Simulation summary

- Sc3Co2Zn3 (P-62m), neutral Zn vacancy, 24-atom cell, from the pure elements: PBEsol E$_{f}$ 1.4 eV
- ZnGaPS (R3m), p-type carriers: r2SCAN+SOC (S²σ/τ)_max at T = 600 K subject to abs(S) ≥ 100 μV/K 31 ×10¹⁰ W/(m K² s)
- K$_{2}$(HF)$_{4}$(HF$_{2}$)F (P2$_{1}$/c): HSE06 calculated minimum vertical gap between the valence and conduction bands 9.62 eV, calculated fundamental gap including spin–orbit effects 9.61 eV
- Au$_{2}$SbS$_{2}$ (C2/m): r2SCAN+SOC (remark: The undoped crystal's own electrons and holes change the coefficient by 10 μV/K or more up to 10¹⁸ per cm³ at 600 K and up to 10¹⁹ at 900 K, and the second set's often at heavier doping and lower temperature too. Those values, of which some even have their sign reversed, hang on the gap, and on giving electrons and holes the same relaxation time. r2SCAN usually makes a gap too narrow. HSE06 gives these bands a gap of 1.18 eV) intrinsic σ/τ along the most conductive axis at 600 K 0.022 ×10¹⁸ per Ω m s, intrinsic σ/τ along the most conductive axis at 900 K 0.43 ×10¹⁸ per Ω m s, relaxation-time-normalized conductivity at 600 K (undoped, second-highest principal value) 0.0055 ×10¹⁸ per Ω m s, relaxation-time-normalized conductivity at 900 K (undoped, second-highest principal value) 0.10 ×10¹⁸ per Ω m s, electrical conductivity divided by relaxation time (undoped, third-best conducting axis, 600 K) 0.0014 ×10¹⁸ per Ω m s, electrical conductivity divided by relaxation time (undoped, third-best conducting axis, 900 K) 0.020 ×10¹⁸ per Ω m s
- NbPd$_{3}$Zn$_{2}$(110) surface (P4/mmm), 6.0 Å thick film: HSE06 (remark: doubtful: it includes the strain energy of another functional's geometry) surface energy 1.7 J/m²
- CsPrSe$_{2}$ (R$\bar{3}$m), F interstitial: the study of a defect in HSE06 (with r2SCAN+rVV10's lattice and size correction) (remark: 4f levels left out) depth of the defect donor level from the conduction band edge (HSE06 hybrid functional) 2.09 eV, HSE06 acceptor ionisation energy of the defect, measured from the top of the valence band 0.53 eV, HSE06 depth of the defect's deepest level from the nearer band edge 0.53 eV
- AgMnCrS$_{4}$ (Imma), 600 K: r²SCAN (remark: metallic, and in good metals electrons carry most of the heat; the lattice part leaves out scattering by electrons, so may be too high) lattice heat conductivity 2.7 W/m-K, isotopically pure lattice thermal conductivity 2.7 W/m-K, κ$_{L}$ at 100 nm grain size 2.1 W/m-K, lattice contribution to the thermal diffusivity 1.3 mm²/s, volumetric specific heat at constant volume 2.16 MJ/(m³ K), heat-capacity-weighted anharmonic linewidth (% of frequency) 2.5
- ScAgGa$_{2}$ (P4/mmm): PBEsol softest optical mode frequency at q = 0 (negative if unstable) 105.3 1/cm
- alpha-zinc metaphosphate, F incorporated on the O sublattice, Wyckoff position 8f (0.15, 0.26, 0.19), at the chemical potential limit most favorable to the defect: r2SCAN with HSE06 band edges defect formation energy at mid-gap 0.60 eV
- MgIrGa (I2$_{1}$2$_{1}$2$_{1}$): r²SCAN modulus of rigidity (G) 64.7 GPa, E-modulus 168 GPa, transverse contraction ratio 0.30, calculated density 9.94 g/cc, bulk modulus 137 GPa, elastic anisotropy index Aᵁ 0.71
- calcium thioaluminate (R$\bar{3}$m): rev-vdW-DF2 net magnetization 0.0 Bohr magnetons per atom
- PdH2I8 (P-1): r2SCAN+rVV10 average volume per atom 35 Å3/atom
- Hf3NiRh2Al3 (P-62m): r²SCAN mean atoms-in-molecules (AIM) charge on Hf 1.59 e, mean atoms-in-molecules (AIM) charge on Ni -3.06 e, mean atoms-in-molecules (AIM) charge on Rh -2.58 e, mean atoms-in-molecules (AIM) charge on Al 1.15 e
- ZnGa$_{2}$SiS$_{6}$ (P1): r2SCAN+rVV10 net magnetization 0.0 Bohr magnetons per atom
- Fe$_{4}$Pd$_{15}$Zn (P4/mmm): r²SCAN net magnetization 0.9 Bohr magnetons per atom
- NaMg$_{2}$V$_{3}$O$_{10}$ (P$\bar{1}$): r²SCAN average volume per atom 13 Å3/atom [measured: volume = 12.58 Å³/atom (293 K, diffraction)]
- HfTi2Ni4Sb4 (I-42m): r²SCAN NLO coefficient d$_{powder}$ 50.5 pm/V, max. d$_{SHG}$ (all polarizations parallel) 69.1 pm/V, Miller's ratio 0.008 pm/V
- CdPdNpO$_{6}$ (P$\bar{3}$1c): r²SCAN m$_{e}$* in the ab plane 5.2 m0, electron effective mass m$_{e}$* along the c direction 7.1 m0
- La$_{4}$GeAs$_{2}$Te (P2/m): r2SCAN+rVV10 electric field gradient V$_{zz}$ at Ge -1.98 ×10²¹ V/m², asymmetry parameter of the electric field gradient at Ge 0.85, magnitude of e²qQ/h at the Ge site 9.39 MHz, highest pure quadrupole resonance frequency of germanium 1.47 MHz, electric field gradient V$_{zz}$ at Te -3.27 ×10²¹ V/m², asymmetry parameter of the electric field gradient at Te 0.04
- Si7C (Pmm2), on the lattice of Ge7C: SevenNet-0 (machine-learned potential) (remark: doubtful: it relaxed to a cell whose proportions differ from the given one's by over 8%) softest optical mode frequency at q = 0 (negative if unstable) 140.0 1/cm
- V7Sn (I4/mmm), (100) surface, 10.6 Å film: HSE06 work function φ 4.5 eV
- rutile chromium(IV) oxide: PBE+D3 spin moment per Cr atom 1.73 μ_B
- MgY$_{5}$Mn$_{3}$Ni$_{3}$ (Imm2): PBEsol average volume per atom 19 Å3/atom
- interface between Cu(001) and scheelite-type CaWO$_{4}$(001): r2SCAN+rVV10 (remark: this method failed a lab check: a work of adhesion's change between two substrates) work of separation W$_{sep}$ 0.600 J/m², adhesion energy W$_{ad}$ (capped at twice the metal's surface energy) 0.596 J/m², Young–Dupré contact angle 135 °
- MnFe$_{15}$ (Pm$\bar{3}$m): r²SCAN (remark: doubtful: the run may have ended in a false, metastable or unconverged electronic or spin state) average volume per atom 12 Å3/atom
- YbBiCl6 (C2): r2SCAN+rVV10 n(Cl 3p) per atom summed over filled states 5.4, occupied Cl 3p band centre relative to the VBM -1.69 eV
- Sn2PtS6 (P-3m1): r2SCAN+rVV10 softest optical mode frequency at q = 0 (negative if unstable) 23.60 1/cm
- Ni$_{3}$Pt (C2/m): r²SCAN net magnetization 0.7 Bohr magnetons per atom [measured: Ni0.75Pt0.25 (alloy): saturation moment per atom = 0.44 μB]
- Sc6Ni2Si (P-62m): r²SCAN formation energy -0.4 eV atom⁻¹
- Sr2PuBr6 (C2/m): r2SCAN+rVV10 energy above the hull (EAH) 69 meV per atom, cohesion energy 3.98 eV atom⁻¹, calculated density 4.62 g/cc, formation energy with SOC -2.110 eV atom⁻¹
- Y4ZnAl3 (P4/mmm): r²SCAN electronic density of states at the Fermi level N(E$_{F}$) 0.42 per eV per atom
- Nb$_{4}$GeC$_{2}$Sb (P$\bar{6}$m2): WC DOS near E$_{F}$ (about ±0.2 eV) 0.531 states/eV per atom